Computed values

Task: estimate the r2SCAN+rVV10 result for Fm-3m PbS(110) on Ia-3 Lu2O3(110).
Answer: work of separation W_sep 0.82 J/m², shortest interatomic distance across the interface 2.27 Å and interfacial dipole energy 0.96 eV

Q: What does r2SCAN+rVV10 give for tetragonal C16H40CuN14 (I4/m, #87)?
A: The ΔE_hull is 238 meV/atom, the E_coh is 4.09 eV/atom and the calculated density is 1.33 g cm⁻³.

Q: What does GGA-PBEsol give for the (100) tetragonal LaFeCN surface (P4/nmm, #129) (3.6-Å-thick slab)?
A: The computed band gap is 0.00 eV.

Q: What does HSEsol give for monoclinic Pb4Pt3Sn5O24 (P2, #3)?
A: The cell volume per atom is 12.0 Å3/atom.

Task: estimate the r2SCAN+rVV10 result for hexagonal BaPdSb (P6_3/mmc, #194) (remark: metallic, and in good metals electrons carry most of the heat).
Answer: B/G 2.59, longitudinal sound velocity 3.59 km s⁻¹, transverse acoustic velocity 1.82 km s⁻¹, mean sound velocity vm 2.04 km s⁻¹, Debye temperature 196 K and κ_min 0.42 W m⁻¹ K⁻¹

Q: What does r²SCAN give for tetragonal TaCo2Al (P4/mmm, #123)?
A: The lowest optical phonon frequency at Γ (imaginary shown as negative) is 144.8 cm⁻¹.

Q: What does LDA give for CaLuS2 (P4/mmm)?
A: The θD from elastic constants is 390.5 K.

Task: estimate the r2SCAN+SOC result for cubic YTiCo4 (F-43m, #216).
Answer: spin magnetization 0.49 T

Task: estimate the r²SCAN result for hexagonal CeNiAl (P-62m, #189) (remark: metallic, and in good metals electrons carry most of the heat).
Answer: B/G 2.29, longitudinal sound velocity 4.74 km s⁻¹, transverse acoustic velocity 2.49 km s⁻¹, mean sound velocity vm 2.78 km s⁻¹, Debye temperature 315 K and κ_min 0.78 W m⁻¹ K⁻¹

Q: What does PBEsol+DMFT at 600 K with a fixed double counting give for monoclinic V2Te3 (C2/m, #12) (double counting: fixed, bands: pbesol, kelvin: 600)?
A: The smaller of the magnetic-ion shares of the valence and conduction band edge states in DMFT, taken as 0 when no gap exists or a wide band sets it is 0.00 %.

Q: What does r2SCAN+rVV10 give for monoclinic C7H8Cl3N (P2_1/c, #14)?
A: The ΔE_hull is 182 meV/atom, the E_coh is 4.49 eV/atom and the calculated density is 1.66 g cm⁻³.

Q: What does r2SCAN+rVV10 give for Ca8Bi5Te (I-4)?
A: The Te-site Vzz is 4.94 ×10²¹ V/m² and the tellurium electric field gradient (EFG) asymmetry parameter is 0.00.

Q: What does r²SCAN give for tetragonal ZnGa3 (P4/mmm, #123) (+1% uniaxial deformation along [110])?
A: The cell volume per atom is 17.0 Å3/atom.

Task: estimate the GGA-PBEsol result for RuNi3Co2 (P3m1).
Answer: formation energy 0.10 eV/atom

Task: estimate the r2SCAN+rVV10 with HSE06 band edges result for an OsAs2(010)/CaNb2O6(010) junction.
Answer: Ev(OsAs2) - Ev(CaNb2O6) 3.17 eV and Ec(OsAs2) - Ec(CaNb2O6) -0.86 eV

Task: estimate the r²SCAN result for hexagonal Nb2Mo3N5 (P-6m2, #187).
Answer: cell volume per atom 10.4 Å3/atom

Task: estimate the GGA-PBEsol result for Be2Cd3Te5 (I-4m2).
Answer: electron effective mass m* 0.12 m₀

Task: estimate the r²SCAN result for orthorhombic LaAu4Ga (Cmcm, #63).
Answer: shortest Au–Ga bond length 2.57 Å, distance between nearest gold atoms 2.76 Å and shortest La–Au bond length 3.07 Å

Task: estimate the GGA-PBEsol result for trigonal CoNi2InSb (P3m1, #156) (at the lattice parameters of PdNi2InSb).
Answer: electronic density of states near the Fermi level (within about 0.2 eV) 0.841 states/eV per atom, Hill shear modulus 44.56 GPa, polycrystalline Young's modulus (Hill) 116.8 GPa, C11 180.1 GPa, C12 108.3 GPa and C13 46.95 GPa

Task: estimate the r2SCAN shifted to the HSE06 gap result for CaY2HfO6 (R3).
Answer: direct optical absorption onset E_onset at 1 μm⁻¹ 6.41 eV, computed E_onset − Eg 0.15 eV, direct optical absorption onset E_onset at 10 μm⁻¹ 6.60 eV, direct optical absorption coefficient α at λ = 589 nm 0.00 per μm and ideal solar cell efficiency for a 0.5 μm thick absorber with direct absorption only 0.0 %

Task: estimate the r²SCAN result for Zn3In2O4 (I-4m2).
Answer: cell volume per atom 15.6 Å3/atom

Task: estimate the r2SCAN+rVV10 result for FeRh(110) deposited on hexagonal Si3N4(11-20).
Answer: shortest interatomic distance across the interface 1.72 Å and interfacial dipole energy -3.63 eV

Q: What does r²SCAN give for a random substitutional alloy of Ag0.5Li0.5TaO3 (R3c, #161)?
A: The mixing energy is 26.3 meV/atom, the Ω (regular solution model) is 0.526 eV per shared site, the calculated density is 8.23 g cm⁻³ and the excess volume over the linear Vegard interpolation between end members is 2.3 %.

Task: estimate the r2SCAN+rVV10 result for orthorhombic TlSrBr2Cl (Cmcm, #63).
Answer: ΔE_hull 51 meV/atom, E_coh 3.67 eV/atom, calculated density 4.89 g cm⁻³ and DFT+SOC formation energy -1.920 eV/atom

Task: estimate the OFR2 result for tetragonal Cu2ZnGeSe4 (copper zinc germanium selenide) (I-4, #82).
Answer: cell volume per atom 21.3 Å3/atom
Measurements on Cu2ZnGeSe4 (I-42m) find a volume of 21.73 Å³/atom (diffraction).

Q: What does r²SCAN give for tetragonal Mn2Ni3Ga (I4/mmm, #139)?
A: The total magnetic moment per atom is 1.58 μ_B/atom.

Q: What does HSE give for Li4Sr3Ge2N6 (C2/m)?
A: The clamped-ion dielectric permittivity ε(∞) is 4.77, the optical index n is 2.19, the double refraction is 0.098, the sub-bandgap reflectance is 0.138 and the electronic polarisability is 25.7 Å³ per formula unit.

Task: estimate the r²SCAN result for monoclinic Na2CdZn2O4 (C2/m, #12).
Answer: mean atoms-in-molecules (AIM) basin volume for Na 8.7 Å3, mean atoms-in-molecules (AIM) basin volume for Cd 14.4 Å3, mean atoms-in-molecules (AIM) basin volume for Zn 12.8 Å3 and mean atoms-in-molecules (AIM) basin volume for O 15.6 Å3

Task: estimate the r²SCAN result for orthorhombic DyFe6Ga6 (Immm, #71).
Answer: mean atoms-in-molecules (AIM) basin volume for Dy 15.4 Å3, mean atoms-in-molecules (AIM) basin volume for Fe 12.7 Å3 and mean atoms-in-molecules (AIM) basin volume for Ga 15.4 Å3

Task: estimate the r²SCAN result for orthorhombic HfTi12Sn3 (Pmmm, #47).
Answer: mean atoms-in-molecules (AIM) basin volume for Hf 24.8 Å3, mean atoms-in-molecules (AIM) basin volume for Ti 15.1 Å3 and mean atoms-in-molecules (AIM) basin volume for Sn 29.0 Å3

Q: What does HSE give for Ba4CuAgO8 (Cmmm)?
A: The computed band gap is 0.00 eV.

Task: estimate the r2SCAN+rVV10 result for tetragonal Pd5SbSe2 (I4/mmm, #139).
Answer: computed band gap 0.00 eV